Computed values

Task: estimate the r²SCAN result for CsCl-type TiTc.
Answer: cell volume per atom 15 Å³/atom
In the lab, TiTc (Pm-3m) shows a volume of 15.04 Å³/atom (diffraction).